DFT results

[r²SCAN+U] Cr₂MgO₄ (space group Fd3̄m): magnitude of the Cr quadrupole coupling constant = 3.12 MHz, maximum chromium nuclear quadrupole resonance (NQR) frequency = 1.58 MHz, electric field gradient Vzz at O = -0.95 ×10²¹ V/m², O-site field-gradient asymmetry parameter = 0.05, magnitude of the O quadrupole coupling constant = 0.586 MHz, maximum oxygen nuclear quadrupole resonance (NQR) frequency = 0.176 MHz
[r²SCAN] Sc₂Pt₂O₇ (space group Fd3̄m), neutral Sc monovacancy, Sc-rich: unrelaxed formation energy E_f = 14.21 eV, change in total magnetization = 3 μ_B
[optB88-vdW] corundum-type Ti₂O₃ (space group R3̄c): incompressibility = 222 GPa; vs experimental value: bulk modulus 206 GPa (powder, synchrotron X-ray diffraction in a diamond anvil cell)
[HSE06 with spin–orbit coupling] Ga₂BaH₂ (space group P3̄m1), conduction electrons: thermoelectric power (TEP) at 600 K with doping of 1e+18 per cubic centimetre = -27 uV/K, thermoelectric power (TEP) at 600 K with doping of 1e+19 per cubic centimetre = -30 uV/K, thermoelectric power (TEP) at 600 K with doping of 1e+20 per cubic centimetre = -54 uV/K, thermoelectric power (TEP) at 600 K with doping of 1e+21 per cubic centimetre = -43 uV/K
[r²SCAN+rVV10] La₅As₄Te (space group Immm): barycentre of the filled part of the As 4p band referenced to the Fermi energy = -2.28 eV, Te 5s orbital occupancy per atom = 1.6, barycentre of the filled part of the Te 5s band referenced to the Fermi energy = -11.93 eV, Te 5p orbital occupancy per atom = 4.4, barycentre of the filled part of the Te 5p band referenced to the Fermi energy = -3.69 eV
[r²SCAN+U] W₃Ba₂O₁₀ (space group C2/m): C44 = 63.2 GPa, C55 = 56.2 GPa, C66 = 78.3 GPa, C15 = 8.7 GPa, C25 = 1.4 GPa, C35 = 14.4 GPa
[GGA-PBEsol] In₆Sr₂Ge (space group P3̄m1): elastic constant C33 = 62.38 GPa, elastic constant C44 = 19.15 GPa, ν (Hill average) = 0.316, polycrystalline longitudinal sound velocity = 3.242 km/s, transverse acoustic velocity vT in polycrystalline form = 1.682 km/s, elastic Debye temperature θD = 187.3 K
[r²SCAN+rVV10] TaAuSbS₅ (space group C2/m): V/N = 21.8 Å³/atom
[r²SCAN with HSE06 band edges] Li₂GeO₃ (space group Cmc2₁), antisite Ge on the Li sublattice (remark: further charges may be stable): (+3/+1) defect level above the top of the valence band = 2.38 eV, (+3/+1) defect level below the bottom of the conduction band = 3.29 eV
[r²SCAN] Zn₂Ag₄Ba₃ (space group C2/m): plasma frequency = 3.67 eV, r.m.s. Fermi speed = 4.69 ×10⁵ m/s, resistivity–mean free path product (ρλ) = 19.0 ×10⁻¹⁶ Ω m², minimum unscreened plasma frequency = 3.14 eV, highest plasma frequency ωp in any direction = 4.00 eV, ρλ product along the best axis = 16.9 ×10⁻¹⁶ Ω m²
[r²SCAN+rVV10] P212121 BaGeO3(001) on Pbcn AlTaO4(001): separation work = 1.28 J/m², shortest interatomic distance across the interface = 2.16 angstrom, interface dipole = -3.02 eV
[r²SCAN with spin–orbit coupling] Cu3P11 (space group Cm): valence-band spin-splitting energy = 3 meV, magnitude of the conduction-band spin splitting = 2 meV